{"compound": "MgPbSrO₂ICl", "space_group": "No. 8", "method": "r2SCAN", "ΔHf [eV/atom]": -2.16}
{"compound": "Co₃LaO₆", "space_group": "No. 12", "method": "r²SCAN+U", "ΔHf [eV/atom]": -1.88}
{"compound": "SnAuCa₂", "space_group": "No. 123", "method": "r2SCAN", "ΔHf [eV/atom]": -0.75}
{"compound": "PdMnTl₂Br₆", "space_group": "No. 12", "method": "r²SCAN+U+rVV10", "ΔHf [eV/atom]": -0.87}
{"compound": "SrBaSbCl", "space_group": "No. 160", "method": "PBEsol+D3(BJ)", "ΔHf [eV/atom]": -1.65}
{"compound": "B2 AgMg", "space_group": "No. 221", "method": "HSEsol", "ΔHf [eV/atom]": -0.24, "expt.": "formation enthalpy = -36.9 kJ/mol, or -0.191 eV per atom (at 273 K, by solution calorimetry)"}
{"compound": "Pd₄Ba₅S", "space_group": "No. 115", "method": "r2SCAN", "ΔHf [eV/atom]": -0.92}
{"compound": "SmTbO2Se", "space_group": "P3m1", "method": "r2SCAN", "ΔHf [eV/atom]": -3.40}
{"compound": "CaYRu2Si2", "space_group": "P4mm", "method": "r2SCAN", "ΔHf [eV/atom]": -0.79}
{"compound": "Cs2HgGeSe4", "space_group": "I-4", "method": "PET-OMAD-S (machine-learned potential)", "ΔHf [eV/atom]": -0.71}
{"compound": "AuLa₄Se₃", "space_group": "No. 13", "method": "r²SCAN+rVV10", "ΔHf [eV/atom]": -1.89}
{"compound": "InBiSr₂S₅", "space_group": "No. 36", "method": "r²SCAN+rVV10", "ΔHf [eV/atom]": -1.47}
{"compound": "CuSrSi", "space_group": "No. 194", "method": "LDA", "ΔHf [eV/atom]": -0.37}
{"compound": "Ga₂Ni₄FeMn", "space_group": "No. 123", "method": "PBEsol", "ΔHf [eV/atom]": -0.27}
{"compound": "UPaLiO₆", "space_group": "No. 12", "method": "r2SCAN", "ΔHf [eV/atom]": -3.32}
{"compound": "La3AuO", "space_group": "Cmcm", "method": "r²SCAN+rVV10", "ΔHf [eV/atom]": -1.58}
{"compound": "Al₃Ir₂NiTiHf₂", "space_group": "No. 38", "method": "r2SCAN", "ΔHf [eV/atom]": -0.88}
{"compound": "Pd₄Mg₃", "space_group": "No. 148", "method": "r2SCAN", "ΔHf [eV/atom]": -0.66}
{"compound": "ZnSO4·H2O", "space_group": "C2/c", "method": "r²SCAN+rVV10", "ΔHf [eV/atom]": -1.47, "expt.": "formation enthalpy = -1301.5 kJ/mol for ZnSO4(H2O) (298 K)"}
{"compound": "Sc₂Te₂Se", "space_group": "No. 71", "method": "HSE06", "remark": "doubtful: it includes the strain energy of another functional's geometry", "ΔHf [eV/atom]": -1.58}
{"compound": "IrPbF₆", "space_group": "No. 148", "method": "PBEsol", "ΔHf [eV/atom]": -1.80}
{"compound": "PbRb₄O₄", "space_group": "No. 2", "method": "r2SCAN", "ΔHf [eV/atom]": -1.36}
{"compound": "Pu₃GaRb₂O₁₂", "space_group": "No. 12", "method": "r²SCAN+U", "ΔHf [eV/atom]": -2.36}
{"compound": "Au₂Pd₂Ca₇", "space_group": "No. 44", "method": "r2SCAN", "ΔHf [eV/atom]": -0.62}
{"compound": "Mn₃Mo₁₃", "space_group": "No. 38", "method": "r2SCAN", "ΔHf [eV/atom]": 0.07}
{"compound": "ordered Zr₀.₅Ti₀.₅As", "space_group": "No. 186", "method": "GAM", "remark": "doubtful: it includes the strain energy of another functional's geometry", "ΔHf [eV/atom]": -0.45}
{"compound": "La5Au2", "space_group": "C2/c", "method": "r2SCAN", "ΔHf [eV/atom]": -0.52}
{"compound": "Mo₃Ta₂Ti", "space_group": "No. 35", "method": "LDA", "ΔHf [eV/atom]": -0.04}
{"compound": "IrCo₃GeSi₃", "space_group": "No. 146", "method": "PBEsol", "ΔHf [eV/atom]": -0.58}
{"compound": "Ra3TiNb2O9", "space_group": "C2/m", "method": "r²SCAN+U", "ΔHf [eV/atom]": -3.18}
{"compound": "AlTi₄C₂", "space_group": "No. 63", "method": "PBEsol", "ΔHf [eV/atom]": -0.66}
{"compound": "Ta₅Ge₃", "space_group": "No. 140", "method": "r2SCAN", "ΔHf [eV/atom]": -0.42}